Formula & Symmetry & Case & Method & Remark & Calculated band gap E_g [eV] & experiment \\
\hline
TlCaMnCl6 & P-3, trigonal & - & HSE06 & - & 1.59 & - \\
La4SiTe2S & P2/m, monoclinic & - & HSE06 & - & 0.00 & - \\
SrGa2O4 & P21 & - & r2SCAN & - & 3.72 & SrGa2O4 (phase not stated): optical gap 4.7 eV (optical absorption) \\
PbSbO2Cl & Cmcm, orthorhombic & - & GW (G₀W₀@r2SCAN) & - & 3.38 & - \\
In2Al2PNSb2 & Pmm2, orthorhombic & 1 + 1 superlattice & MGGAC & - & 0.00 & - \\
ordered GeSe0.25Te0.75 & Cm, monoclinic & -1.2% biaxial strain in the (001) plane & r2SCAN & - & 0.53 & - \\
AgAl5 & Pmmm, orthorhombic & - & LDA & - & 0.00 & - \\
FeGeF6 & P-1, triclinic & - & HSE06 & - & 3.56 & - \\
alpha-gallium(III) oxide & R-3c, rhombohedral & - & QSGW & - & 5.99 & band gap 5.1 eV (α, corundum) \\
cobalt pyrophosphate (Co2P2O7) & C2/m, monoclinic & - & mTASK & - & 2.86 & - \\
CrAl4 & I4/m & spins ferromagnetic & PBEsol & - & 0.00 & - \\
CdBeSSe & Pmn21 & +2.4% biaxial strain in the (001) plane, other dimensions held & HSE06 & - & 2.84 & - \\
LaBi5O9 & Cm, monoclinic & - & DD-r2SCANH with spin-orbit coupling & - & 2.43 & - \\
AuAlTe2 & Pccm, orthorhombic & - & HSE06 & - & 1.52 & - \\
lithium peroxide (LiO) & P4_2/mnm, tetragonal & - & DD-RSH-CAM & - & 8.80 & LiO (P63/mmc): optical gap 3.0 eV (powder, 295 K, UV/Vis diffuse reflectance) \\
MgIn2SnAs4 & I-42m, tetragonal & - & HSE06 & - & 0.92 & - \\
Zr2MnSi2 & P4/mbm, tetragonal & - & r2SCAN & - & 0.00 & - \\
KTl2OsBr8 & P2/m & - & HSE06 & - & 0.32 & - \\
NaZn(SO4)F & C2/c, monoclinic & - & HSE06 & - & 6.66 & - \\
HoAu2 & I4/mmm, tetragonal & - & HSE06 & - & 0.00 & - \\
Tl2(C2H2O4)(C2O4) & P2_1/c, monoclinic & - & HSE06 & - & 4.11 & - \\
magnesium orthovanadate (Mg3V2O8) & Cmce, orthorhombic & +1% biaxial strain in the (001) plane, other dimensions held & PBEsol & - & 3.32 & unstrained Mg3V2O8 (Cmce): optical gap 3.85 eV (fundamental absorption boundary, optical absorption) \\
Rb2DyYTe4 & P2/m & - & r2SCAN+rVV10 & 4f levels left out & 1.59 & - \\
CaMg3Se4 & Cm, monoclinic & -3.6% uniaxial strain along [010], other dimensions held & HSE12s & - & 3.63 & - \\